DFT results

1. Am(BH4)2 in Fdd2, #43: r2SCAN modulus of the Am atomic spin moment with SO coupling 5.96 μB, total spin magnetic moment with spin-orbit coupling 6.86 μB per formula unit
2. MnNiN in P2/m, 1 + 1 superlattice: SevenNet-0 (machine-learned potential) E_f -0.14 eV atom⁻¹
3. AgInS2 (AIS) in Pnma, #62: HSE06 calculated Eg 1.28 eV; vs measured: AgInS2 (chalcopyrite, I-42d): band gap 1.87 eV (300 K)
4. LaBiSc2O6 in R3, #146, same cell size and shape as LaBiAl2O6: CAM-B3LYP+SOC minimum optical phonon frequency ω_min at the Γ point (imaginary modes negative) 73.20 cm⁻¹
5. Ba2GeSi in Amm2, #38: r2SCAN barium 5d density of states at the Fermi energy per eV per barium atom 0.30, germanium 4s density of states at the Fermi energy per eV per germanium atom 0.017, germanium 4p density of states at the Fermi energy per eV per germanium atom 0.098, silicon 3p density of states at the Fermi energy per eV per silicon atom 0.097
6. W2CrTe4Se2 in P3m1, #156: rev-vdW-DF2 calculated Eg 0.00 eV
7. AuAg4 in I4/m, #87: WC+SOC DOS within ~0.2 eV of EF 0.267 states/eV per atom
8. Ta4SnB3 in P63/mmc, #194: r2SCAN imaginary part of the interband dielectric function at 3 eV 18, imaginary part of the interband dielectric function at 5 eV 13
9. Sr5Sb2OS in P4/mmm, #123: r²SCAN with spin–orbit coupling valence-band spin-splitting energy 0.00 meV, coefficient α of the SOC-induced valence-band spin splitting 0.00 eV Å, energy separation of the spin-split conduction bands 0.00 meV, conduction-band spin-splitting coefficient α 0.00 eV Å
10. Cr2FeC in Pnma, #62: r2SCAN electric field gradient Vzz at C -0.87 ×10²¹ V/m², EFG asymmetry (C) 0.75
11. K2CePa2Se6 in C2/m, #12: r²SCAN+rVV10 E above hull 58 meV/atom, energy of cohesion 5.01 eV atom⁻¹, crystal density 5.31 g/cm³, E_form (SOC) -1.717 eV atom⁻¹
12. C14H26MgO20S2 in P-1: r²SCAN+rVV10 H 1s orbital occupancy per atom 0.4, band center ε_1s − E_VBM of occupied H states -7.08 eV, C 2p orbital occupancy per atom 2.7, band center ε_2p − E_VBM of occupied C states -5.18 eV, O 2p orbital occupancy per atom 4.9, band center ε_2p − E_VBM of occupied O states -4.22 eV
13. Zr5Mo(001) slab in C2/m, #12, outermost layer Zr, subsurface Zr and Mo and, on the other side, outermost layer Zr, subsurface Zr and Zr: r2SCAN average surface energy 1.59 J/m2, half the trace of the mean surface stress tensor (tensile positive) 1.3 N/m
14. C23H32O6 in P1: r²SCAN+rVV10 shifted to the HSE06 gap direct optical absorption onset E_onset at 1 μm⁻¹ 4.80 eV, calculated onset energy in excess of the band gap Eg 0.03 eV, direct optical absorption onset E_onset at 10 μm⁻¹ 5.23 eV, absorption coefficient at 589 nm from direct transitions 0.00 per μm, ideal PCE at 0.5 μm absorber thickness (direct transitions only) 0.0 %
15. BaSc2O4 in Pnma, #62: r2SCAN stiffness matrix element C11 240 GPa, stiffness matrix element C12 73.4 GPa, stiffness matrix element C13 109 GPa, stiffness matrix element C22 303 GPa, stiffness matrix element C23 93.8 GPa, stiffness matrix element C33 226 GPa
16. Ti3Cr2C2N3 in I4mm, #107, pressure: 8 GPa: vdW-DF2 DOS within ~0.2 eV of EF 0.432 states/eV per atom, spin polarization near the Fermi level 11.74 %, highest spin magnetic moment among all atomic sites 2.480 μB
17. KAs4N3O6 in P6/mmm: DD-r²SCANH onset of the high-absorption region (α ≥ 10/μm) 6.121 eV, reflectance at 589 nm 8.606 %, refractive index at a wavelength of 589 nm 1.830, extinction coefficient at 589 nm 0.000, refractive index at a wavelength of 193 nm 2.450, extinction coefficient at 193 nm 0.645
18. Hf6PdSb2 in P-62m, #189: r2SCAN absolute value of eQV_zz/h at the antimony nucleus 9.54 MHz, position of the highest-frequency peak in the antimony NQR spectrum 2.86 MHz
19. MgPt3 in I4/mmm, #139: r2SCAN N(EF) including spin-orbit coupling 0.75 per eV per atom, cohesive energy with SOC 4.86 eV atom⁻¹
20. A15 niobium stannide: r2SCAN a* − b* 1.5
21. NiV2S4 in C2/m, (40-1) surface, ending in S over V: r2SCAN workfunction 5.50 eV
22. ScAu6Zn6 in Immm: r2SCAN scandium 3d density of states at the Fermi energy per eV per scandium atom 1.07, gold 5d density of states at the Fermi energy per eV per gold atom 0.067, zinc 3d density of states at the Fermi energy per eV per zinc atom 0.007
23. P4/mmm FePd(001) on F-43m ZnTe(100): r²SCAN+rVV10 (remark: this method failed a lab check: work of separation) work of separation W_sep 2.03 J/m2
24. C12H20N2O2 in C2/c: r²SCAN+rVV10 O magnetic moment 0.27 μB, N magnetic moment 0.23 μB
25. Sr2Ni in Pnma: r²SCAN+rVV10 cell volume per atom 36.3 Å³ per atom
26. Mg2V3S5 in P-6m2, #187: r2SCAN largest site-resolved magnetic moment 2.31 μB, magnetization 0.00 T, energy of the lowest non-ferromagnetic order relative to the ferromagnetic state -295 meV per magnetic atom
27. BaPuCl6 in R-3, #148: r²SCAN+U width of the fully spin-polarized energy window below the VBM 0.32 eV, E_CBM(opposite spin) − E_CBM 1.06 eV
28. SiBiP in P3m1, #156: HSE06 calculated Eg 0.00 eV
29. hexagonal lithium peroxide in P63/mmc, #194, under uniaxial strain of -1.5% in the [1-100] direction: DD-r²SCANH calculated direct band gap 6.597 eV, median of the energy distribution of optical transitions 15.26 eV; vs measured: unstrained LiO (P63/mmc): optical gap 3.0 eV (powder, 295 K, UV/Vis diffuse reflectance)
30. AlPt/amorphous silica: r²SCAN with HSE06 band edges (remark: a learned potential made the glass; doubtful) Schottky barrier height for holes 5.289 eV
31. NaReF8 in P4/nmm, #129: r2SCAN Re 5d orbital occupancy per atom 3.4, band center ε_5d − E_VBM of occupied Re states -5.52 eV, F 2p orbital occupancy per atom 5.4, band center ε_2p − E_VBM of occupied F states -2.30 eV
32. Hf2MnNi3 in R-3m, #166, noncollinear tetrahedral spin configuration: LDA magnetization M 0.00 μ_B/atom